Simulation summary

When Ir2FeGa (P4/mmm) is calculated with r²SCAN, the V/N is 13.7 A^3/atom. We ran r²SCAN on Eu$_2$Ge$_4$K$_4$O$_{16}$U (P$\bar{1}$, #2) and found that its V/N is 16.4 A^3/atom. Experimentally, it has a volume of 16.24 Å³/atom (296 K, diffraction). When Pt$_4$Si$_3$Zn (Pmn2$_1$, #31) is calculated with PBEsol, the V/N is 14.8 A^3/atom. When BaGaN (C2/m, #12) is calculated with r²SCAN, the V/N is 23.6 A^3/atom. When P$_2$SrZn$_2$ (P$\bar{3}$m1, #164) is calculated with r²SCAN, the V/N is 20.5 A^3/atom. When PbHg3Te4 (I-42m) is calculated with SevenNet-0 (machine-learned potential), the V/N is 39.7 A^3/atom. We ran OFR2 on RhWZr$_2$ (P4/mmm, #123) and found that its V/N is 17.9 A^3/atom. When Al$_2$P$_4$Sr$_3$ (Pnnm, #58) is calculated with r2SCAN+rVV10, the V/N is 25.0 A^3/atom. We ran PET-OMAD-S (machine-learned potential) on BaMg$_2$Sr (P4/mmm, #123) and found that its V/N is 37.1 A^3/atom. We ran r²SCAN on AlBeGaTe$_4$ (I$\bar{4}$, #82) (-0.8% biaxial strain in the (001) plane) and found that its V/N is 28.8 A^3/atom. We ran r2SCAN+D4 on orthorhombic germanium monosulfide and found that its V/N is 21.0 A^3/atom. As measured, GeS (Pnma) has a volume of 20.54 Å³/atom (diffraction). We ran mBEEF on CaMg$_5$Sb$_4$ (P$\bar{3}$m1, #164) and found that its V/N is 27.2 A^3/atom. When CoGa$_2$ (I4/mmm, #139) is calculated with r²SCAN, the V/N is 14.8 A^3/atom. We ran r2SCAN+rVV10 on SeTeTl$_4$ (P2$_1$/m, #11) and found that its V/N is 31.3 A^3/atom. When F$_2$Mn$_2$OSe$_2$Sr$_2$ (I4/mmm, #139) (no spin) is calculated with PBEsol, the V/N is 15.2 A^3/atom. We ran r²SCAN on HgMg$_4$S$_5$ (R3m, #160) and found that its V/N is 23.3 A^3/atom. We ran r²SCAN on a disordered solid solution of V$_3$Si$_{0.75}$Sb$_{0.25}$ (Pm$\bar{3}$n, #223) and found that its V/N is 13.3 A^3/atom. We ran PBEsol on AgPt$_5$Zn$_6$ (Cmmm, #65) and found that its V/N is 14.1 A^3/atom. We ran rVV10 on C$_{23}$H$_{11}$F$_5$O$_2$S$_2$ (P$\bar{1}$, #2) (at 0.5 GPa) and found that its V/N is 10.2 A^3/atom. Experiment gives C23H11F5O2S2 (P-1) at ambient pressure a volume of 11.21 Å³/atom (293 K, diffraction). We ran GFN1-xTB (tight binding) on In5AlN6 (P3m1) and found that its V/N is 16.6 A^3/atom. We ran HSE06 on K2AgAuCl5F (Fmm2) and found that its V/N is 27.6 A^3/atom. We ran r2SCAN+rVV10 on CaRbS$_4$V (P2$_1$/m, #11) and found that its V/N is 26.0 A^3/atom. We ran r²SCAN on K3Np2O5F2 (I4/mmm) and found that its V/N is 17.4 A^3/atom. We ran r²SCAN on CdCl$_6$RbY (P312, #149) and found that its V/N is 32.9 A^3/atom.